Q: What does SCAN+rVV10 give for SnTl4Se8 (#160)?
A: The cell volume per atom is 28.7 Å³/atom.

Task: estimate the r2SCAN meta-GGA result for GaCo5Mn4 (#166).
Answer: cell volume per atom 11.7 Å³/atom

Q: What does SOGGA give for Ir5Ta (#12)?
A: The cell volume per atom is 14.4 Å³/atom.

Task: estimate the r²SCAN+rVV10 result for KPbAlCl6 (P312).
Answer: cell volume per atom 28.9 Å³/atom

Q: What does r2SCAN meta-GGA give for Cd2STe (#31) (at a pressure of 2 GPa)?
A: The cell volume per atom is 28.8 Å³/atom.

Q: What does r2SCAN meta-GGA give for TaTi3C4 (#65)?
A: The cell volume per atom is 10.4 Å³/atom.

Task: estimate the DFT (PBEsol) result for PbSnSi2CGe3 (#8).
Answer: cell volume per atom 21.9 Å³/atom

Task: estimate the r2SCAN meta-GGA result for Tl2ScLi (#123).
Answer: cell volume per atom 21.9 Å³/atom

Q: What does r2SCAN meta-GGA give for Al4Nb3Ti (#31)?
A: The cell volume per atom is 16.6 Å³/atom.

Q: What does PET-OMat-S (machine-learned potential) give for CaBeZn2S4 (I-42m)?
A: The cell volume per atom is 20.6 Å³/atom.

Task: estimate the MACE-MPA-0 (machine-learned potential) result for Sn2CaSe3 (#164).
Answer: cell volume per atom 27.8 Å³/atom

Task: estimate the MACE-MPA-0 (machine-learned potential) result for Y2Si2S7 (C2/m).
Answer: cell volume per atom 24.8 Å³/atom

Q: What does r2SCAN meta-GGA give for Sn3UPm (#2)?
A: The cell volume per atom is 27.3 Å³/atom.

Task: estimate the PET-OMat-S (machine-learned potential) result for IrSi (P21/c) (-2.4% biaxial strain in the (001) plane).
Answer: cell volume per atom 13.9 Å³/atom
As measured, unstrained IrSi (Pnma) has a volume of 13.99 Å³/atom (diffraction).

Q: What does r2SCAN meta-GGA give for LaRhSbO6 (P312)?
A: The cell volume per atom is 13.8 Å³/atom.

Task: estimate the DFT (PBEsol) result for Co4Cu5Ni (P2/m) (+1.6% uniaxial strain along [100]).
Answer: cell volume per atom 11.0 Å³/atom